DFT results

ScAlN2 (P-3m1) by PBEsol => lowest optical phonon at the zone centre (negative if imaginary) 125.2 cm⁻¹, mean linear thermal expansion coefficient at 300 K 8.220 10⁻⁶/K, mean Grüneisen parameter at 300 K 1.860, heat capacity at constant pressure at 300 K 73.12 J/(mol K), entropy at 298.15 K 57.36 J/(mol K)
La3VO6 (Cmc21, No. 36) by r²SCAN+U => vibrational entropy (50 K) 19 J/(mol K), vibrational entropy (100 K) 67 J/(mol K), vibrational entropy (200 K) 165 J/(mol K), vibrational entropy (298 K) 242 J/(mol K), vibrational entropy (600 K) 401 J/(mol K), vibrational entropy (1000 K) 524 J/(mol K)
orthorhombic iron tetraboride (FeB4) by PBEsol+DMFT => electronic heat capacity coefficient γ 5.055 mJ/(mol K²) [expt.: Sommerfeld coefficient 10.2 mJ/(mol K²) (from the specific heat)]
GaWMoO6 (Pc, No. 7) by r²SCAN+U => isochoric heat capacity (50 K) 18.0 J/(mol K), isochoric heat capacity (100 K) 60.3 J/(mol K), isochoric heat capacity (200 K) 128.7 J/(mol K), isochoric heat capacity (298 K) 166.5 J/(mol K), isochoric heat capacity (600 K) 206.1 J/(mol K), isochoric heat capacity (1000 K) 217.8 J/(mol K)